We ran DFT (r2SCAN) on LaGeN2F (space group Cmcm) (-0.8% uniaxial strain along [100]) and found that its lowest optical phonon at the zone centre (negative if imaginary) is 58.54 cm⁻¹. When monoclinic SrCa2(TeO3)3 (space group P21) is calculated with DFT (r2SCAN), the static permittivity is 9. We ran DFT (r2SCAN) on monoclinic MnAlB (space group C2/m) and found that its net moment is 0.0 μB per atom. We ran DFT (r2SCAN) on monoclinic Mg2Cd4S3Se3 (space group P2/m) and found that its mean electron mass is 0.21 electron masses. When Na3Gd(BO3)2 (space group P21/c) is calculated with DFT (r2SCAN), the energy above hull is 0.0 meV/atom, the cohesive energy is 5.72 eV/atom and the density is 4.02 g/cm³. We ran DFT (r2SCAN) on tetragonal SrPd2SiP (space group I4mm) and found that its mean Bader charge (Sr) is 1.39 e, its mean Bader charge (Pd) is -0.47 e, its mean Bader charge (Si) is 0.56 e and its mean Bader charge (P) is -1.01 e. When orthorhombic LiMgInO3 (space group Imm2) is calculated with DFT (r2SCAN), the mean electron mass is 0.34 electron masses. We ran DFT (r2SCAN) on the (100) monoclinic yttrium oxytungstate surface (terminated by a half-occupied layer of YO2, with O beneath) and found that its outer atoms move out from slab middle (Y) is -0.19 Å. We ran DFT (r2SCAN) on orthorhombic Nd2Cu2O5 (space group Pbam) (remark: 4f levels left out; 4f moments left out) and found that its gap slope with pressure is -4.6 meV/GPa, its calculated gap slope with log volume is 0.65 eV, its calculated least direct gap slope with log volume is 0.75 eV, its log moment slope with log volume is 0.38 and its hydrostatic bulk modulus is 142 GPa. When orthorhombic CsTmZnSe3 (space group Cmcm) (for T = 300 K) is calculated with r²SCAN+rVV10, the lattice thermal conductivity is 1.7 W/(m K), the isotopically pure lattice thermal conductivity is 1.7 W/(m K), the lattice thermal conductivity in 100 nm grains is 1.3 W/(m K), the lattice thermal diffusivity is 1.2 mm²/s, the isochoric heat capacity is 1.38 MJ/(m³ K) and the heat capacity weighted anharmonic linewidth percent of frequency is 1.7. We ran r²SCAN+D3(BJ) on cubic MgYCuGa (space group F-43m) and found that its volume is 19 Å³ per atom. We ran DFT (r2SCAN) on MgCm2IrO6 (space group P21/c) and found that its formation energy with spin-orbit coupling is -2.650 eV/atom and its states at Fermi level with spin-orbit coupling is 0.18 per eV per atom. When tetragonal sodium metagallate (space group I-42d) ((100) biaxial strain, ε = -2%) is calculated with DFT (LDA), the volume is 12 Å³ per atom. In the lab, unstrained NaGaO2 (Pna21) shows a volume of 13.12 Å³/atom (diffraction). When orthorhombic ZrCuGe (space group Pnma) is calculated with DFT (r2SCAN), the density is 7.81 g/cm³, the energy above competing phases is -39 meV/atom, the cohesive energy is 5.12 eV/atom and the states at Fermi level is 0.40 per eV per atom. When n-type carriers in monoclinic silver indium tungsten oxide (space group P2/c) is calculated with HSE06+SOC, the highest power factor over relaxation time (300 K) is 12 ×10¹⁰ W/(m K² s), the highest power factor over relaxation time (600 K) is 17 ×10¹⁰ W/(m K² s) and the highest power factor over relaxation time (900 K) is 18 ×10¹⁰ W/(m K² s). When 1T-ZrSe2 (space group P-3m1) is calculated with PBE0, the volume is 28 Å³ per atom. We ran DFT (r2SCAN) on a random substitutional alloy of Ti3Al0.75In0.25C (space group Pm-3m) and found that its energy of formation is -0.7 eV per atom. We ran DFT (r2SCAN) on orthorhombic CaMg2PtAl3Ge2 (space group Amm2) and found that its interband ε2 (0.5 eV) is 15, its interband ε2 (0.75 eV) is 15, its interband ε2 (1 eV) is 12, its interband ε2 (1.25 eV) is 15, its interband ε2 (1.5 eV) is 19 and its interband ε2 (2 eV) is 26. We ran r²SCAN with hybrid band edges on a-Ga0.7La0.3O1.29N0.14/gallium nitride (remark: a learned potential made the glass) and found that its hole barrier is 0.641 eV. When HfSiO4 (space group I41/amd) (temperature: 300) is calculated with hybrid DFT (HSE06), the lattice thermal conductivity along c at 300 K by the Boltzmann equation in HSE06 is 22.09 W/(m K). As measured, it has a thermal conductivity of 13.3 W/(m K) (polycrystal, 97.6% dense, 303 K, laser flash and hot disk). When tetragonal boron thiophosphate (space group I-4) is calculated with r²SCAN+rVV10, the net moment is 0.0 μB per atom. When cubic Pr3Sn (space group Pm-3m) is calculated with PBEsol+SOC, the density of states within about 0.2 eV of the Fermi level is 5.716 states/eV per atom, the largest spin moment on one atom is 2.134 μB and the largest orbital moment on one atom, in size is 1.486 μB. We ran DFT (r2SCAN) on CaAg2AlS4 (space group I-42m) and found that its quadrupole coupling size (S) is 13.6 MHz and its highest NQR line (S) is 7.66 MHz. When post-perovskite calcium tin oxide (for T = 600 K) is calculated with DFT (r2SCAN), the lattice thermal conductivity within one 100 nm grain (a) is 7.3 W/(m K), the lattice thermal conductivity within one 100 nm grain (b) is 2.8 W/(m K) and the lattice thermal conductivity within one 100 nm grain (c) is 4.9 W/(m K). When the (001) monoclinic Rb6PdGe4Cl24 surface (space group C2/m) is calculated with DFT (r2SCAN), the surface energy is 0.0 J/m². When a hafnium disulfide/Bi2Te2S heterobilayer is calculated with r²SCAN+rVV10 with HSE06 band edges (remark: this method failed a lab check: barrier for holes), the hole barrier from the lower sheet into the upper is 1.16 eV. We ran r²SCAN+SOC on monoclinic Cu3AsSe3S (space group Cm) (remark: The undoped crystal's own electrons and holes change the coefficient by 10 μV/K or more up to 10²¹ per cm³ at 300 K, up to 10²¹ at 600 K and up to 10²¹ at 900 K, and the second set's often at heavier doping and lower temperature too. Those values hang on the overlap, and on giving electrons and holes the same relaxation time. r2SCAN can close a real gap. HSE06 gives these bands no gap) and found that its undoped Seebeck coefficient (300 K) is 26 μV/K, its undoped Seebeck coefficient (600 K) is 40 μV/K and its undoped Seebeck coefficient (900 K) is 47 μV/K. We ran AK13 on orthorhombic ordered Hg0.4Zn0.6Se0.8Te0.2 (space group Imm2) and found that its mean electron mass is 0.13 electron masses. When dimolybdenum nitride (001) (I41/amd)/iron trigallide (001) (P42/mnm) is calculated with r²SCAN+rVV10 (remark: this method failed a lab check: work of separation), the work of separation is 2.91 J/m². When the (110) tetragonal magnesium germanium nitride surface (space group I-42d) is calculated with DFT (r2SCAN), the surface ionization energy is 5.5 eV. We ran r²SCAN+rVV10 on orthorhombic Ba3BPS7 (space group Pnma) and found that its calculated band gap is 2.5 eV. We ran DFT (r2SCAN) on trigonal indium tellurate (space group P321) (for T = 300 K) and found that its cubic forces at classical thermal displacements percent of harmonic is 13, its four phonon percent of heat carrying phonons scattering is 3 and its tunnelling percent of conductivity is 5.